{"compound": "BaIn₂Te₄", "space_group": "#66", "method": "HSEsol", "calculated lowest direct bandgap [eV]": 1.83, "calculated E_gap with SO coupling [eV]": 1.39, "crystallographic density Dx [g cm⁻³]": 5.65, "decomposition energy ΔEd (compound minus competing phases) [meV per atom]": -62}
{"compound": "NaScBr₄", "space_group": "#15", "method": "DFT-r2SCAN", "calculated lowest direct bandgap [eV]": 3.39}
{"compound": "LaVO₃(TeO₃)", "space_group": "#4", "system": "spin-unpolarized", "method": "r2SCAN+rVV10", "calculated lowest direct bandgap [eV]": 3.47}
{"compound": "NaNO₂", "space_group": "#44", "method": "DFT-HSE06", "calculated lowest direct bandgap [eV]": 4.55, "measured": "optical gap = 3.14 eV (293.15 K, optical absorption edge)"}
{"compound": "Ba₄CuTa₃O₁₂", "space_group": "#8", "method": "DFT-r2SCAN", "calculated lowest direct bandgap [eV]": 2.11}
{"compound": "TeS", "space_group": "P3221", "method": "DFT-HSE06", "calculated lowest direct bandgap [eV]": 1.54}
{"compound": "CdAs", "space_group": "#61", "method": "DFT-HSE06", "calculated lowest direct bandgap [eV]": 0.90}
{"compound": "BiI₂Br", "space_group": "#71", "method": "DFT-HSE06", "calculated lowest direct bandgap [eV]": 1.76}
{"compound": "RbBaAs", "space_group": "#194", "method": "HSE06+D3", "calculated lowest direct bandgap [eV]": 1.42, "crystallographic density Dx [g cm⁻³]": 5.11, "decomposition energy ΔEd (compound minus competing phases) [meV per atom]": -69}
{"compound": "ZnInGaTe₄", "space_group": "#82", "method": "DFT-HSE06", "calculated lowest direct bandgap [eV]": 1.80, "crystallographic density Dx [g cm⁻³]": 5.54}
{"compound": "CoCl₂", "space_group": "#227", "method": "DFT-HSE06", "calculated lowest direct bandgap [eV]": 3.84, "measured": "CoCl2 (R-3m): optical gap = 3.35 eV (single crystal, charge-transfer absorption edge)"}
{"compound": "CaCdCr4Te8", "space_group": "F-43m", "method": "DFT-r2SCAN", "calculated lowest direct bandgap [eV]": 0.84}
{"compound": "Mn₂TiO₆", "space_group": "#136", "method": "r2SCAN+U", "calculated lowest direct bandgap [eV]": 0.91}
{"compound": "Cs2ZnBr4", "space_group": "Pnma", "method": "HSEsol", "calculated lowest direct bandgap [eV]": 5.06, "crystallographic density Dx [g cm⁻³]": 4.10, "decomposition energy ΔEd (compound minus competing phases) [meV per atom]": -18}
{"compound": "Bi₂CoFeO₆", "space_group": "#107", "method": "r2SCAN+U", "calculated lowest direct bandgap [eV]": 2.15}
{"compound": "Bi₂SiTe₄", "space_group": "#166", "method": "DFT-HSE06", "calculated lowest direct bandgap [eV]": 0.97}